DFT results

- β-bismuth ferrite [Pnma]: GW (G0W0 from r2SCAN) computed minimum direct band gap 2.46 eV, renormalisation factor Z at the valence-band maximum 0.70, quasiparticle renormalization factor Z at the CBM 0.64
- CsLiHfS3 [Cmcm]: r2SCAN Cs 5p electron count per atom (filled states) 6.0, occupied Cs 5p band center relative to the valence band maximum -7.72 eV, Hf 5d electron count per atom (filled states) 2.6, S 3p electron count per atom (filled states) 4.9, occupied S 3p band center relative to the valence band maximum -1.87 eV
- K2GeF6 (potassium hexafluorogermanate) [P-3m1], S_{F} center: HSE06 (remark: further charges may be stable) ε(+/3+) − Ev 2.44 eV, Ec − ε(+/3+) 6.30 eV, ε(0/+) − Ev 3.77 eV, Ec − ε(0/+) 4.97 eV, ε(-/0) − Ev 5.44 eV, Ec − ε(-/0) 3.30 eV
- Cs2TlAgBr6 [Fm-3m]: RPBE computed VBM–CBM gap 0.00 eV; vs experiment: band gap = 0.95 eV
- Zr3FeRh2 [P4/mmm]: r2SCAN magnetization M 0.18 μB/atom
- pyrite-type GeN2, conduction electrons: HSE06 + spin-orbit coupling Seebeck coefficient (1e+18 cm⁻³ doping, 900 K) -739 μV K⁻¹, Seebeck coefficient (1e+19 cm⁻³ doping, 900 K) -541 μV K⁻¹, Seebeck coefficient (1e+20 cm⁻³ doping, 900 K) -344 μV K⁻¹, Seebeck coefficient (1e+21 cm⁻³ doping, 900 K) -163 μV K⁻¹
- TiSnPt2Se8, nanosheet: HSE06 E_vac − E_VBM 5.85 eV
- K2TlLaI6 [R3]: r2SCAN+rVV10 principal component of the electric field gradient at the thallium site 3.13 ×10²¹ V/m², asymmetry parameter η of the Tl EFG tensor 0.00, principal component of the electric field gradient at the lanthanum site -0.168 ×10²¹ V/m², asymmetry parameter η of the La EFG tensor 0.00, size of the La NMR quadrupolar coupling CQ 0.837 MHz, highest pure quadrupole resonance frequency of lanthanum 0.179 MHz
- CaZrGe2O7 [C2]: r2SCAN me* 0.53 m₀
- Tl2Cr2USe6 [C2/m]: r2SCAN+rVV10 saturation magnetization 0.32 T
- TiCoCu [I4mm]: LDA (VWN) density of electronic states g(E) within roughly 0.2 eV on either side of the Fermi level 0.821 states/eV per atom, average Fermi velocity 2.033 10⁵ m/s, maximum site-projected spin moment 0.000 μ_B
- CuCrS2 (copper chromium disulfide) [R3m]: r2SCAN and PBEsol+U highest polar LO phonon frequency 410 1/cm
- Co2V2O7 (cobalt pyrovanadate) [P21/c]: r2SCAN bulk modulus K 114 GPa
- silicon-I, C_{i}–Ga_{Si}: HSE06 (remark: shallow levels aren't counted) lower limit of the stable charge-state range -1 e
- SrPt [P63/mmc]: r2SCAN density of states at the Fermi energy 0.31 per eV per atom
- Pb3HgSe3Te [R3m]: PBEsol (remark: doubtful) me* 0.17 m₀
- Ra2MnPaO6 [I4/mmm]: r2SCAN+U E_form -3.19 eV atom⁻¹
- Ag4PaF10 [I4/m]: r2SCAN Ag 4d electron count per atom (filled states) 9.8, occupied Ag 4d band center relative to the Fermi level -1.34 eV, Pa 6d electron count per atom (filled states) 1.3, occupied Pa 6d band center relative to the Fermi level -5.57 eV, Pa 5f electron count per atom (filled states) 1.3, occupied Pa 5f band center relative to the Fermi level -4.33 eV
- Ag4AsSe3 [Cc]: r2SCAN avg. Bader vol. (Ag) 21.1 Å³, avg. Bader vol. (As) 23.6 Å³, avg. Bader vol. (Se) 26.9 Å³
- NaAl2TaO6 [R-3]: PBEsol E_form -2.77 eV atom⁻¹
- SrCaCd2F8 [I-4m2]: r2SCAN distance to the convex hull 17 meV/atom, cohesive energy per atom 4.44 eV atom⁻¹, density 5.03 g/cm³
- RbK2LaCl6 [R3]: HSE06+BSE (remark: doubtful) Eb^exc of the direct-exciton ground state 2.358 eV, energy of the first bright exciton 5.140 eV, n at 589 nm including e–h interaction 1.688
- La3Cu3Sb4 [I-43d]: HSE06 mean atomic volume 24.1 Å3/atom
- Li3BN2 (lithium boron nitride) [P21/c], H_{i} center: DD-RSH-CAM ε(-/+) − Ev 3.54 eV, Ec − ε(-/+) 2.38 eV
- NaTlNpCl5 [C2/c]: r2SCAN+rVV10 mean atomic volume 31.0 Å3/atom
- LaYIr [C2/m]: r2SCAN L* 70, CIELAB a* 6, CIE b* -4, C* (CIELAB color) 7
- La4IrGa3 [Pmm2]: r2SCAN volume-specific absorption cross-section σ_abs/V of a small sphere in H₂O (400–700 nm) 17 μm²/μm³, volume-specific absorption cross-section σ_abs/V of a small sphere in H₂O (700–1350 nm) 5.6 μm²/μm³
- Na3Y3ZrS8 [R-3m]: r2SCAN distance to the convex hull 0.0 meV/atom, cohesive energy per atom 5.07 eV atom⁻¹, density 3.19 g/cm³
- B1 praseodymium arsenide, Al at infinite dilution: r2SCAN+rVV10 (remark: it replaces As) dissolution enthalpy under solute-saturated conditions 1.46 eV, ΔV 3.4 Å³ per solute atom, strongest solute–vacancy binding energy among neighboring sites 0.03 eV
- MgNb2Ru5B2 [P4/mbm]: r2SCAN free-carrier plasma energy without interband screening 3.75 eV, minimum Drude plasma frequency over polarization directions 2.62 eV, energy of the lowest plasmon mode 23.52 eV, solar absorptance of an opaque sample 44 %, visible light transmission (VLT) through a 10 nm film 14 %, width of the hyperbolic region 0.00 eV
- Zn0.364Cd0.636Se [P63mc], random-alloy phase: r2SCAN+rVV10 E_form -0.75 eV atom⁻¹
- KSrRhH6 [F-43m], (110) in-plane biaxial strain of +2%: r2SCAN mean atomic volume 13.2 Å3/atom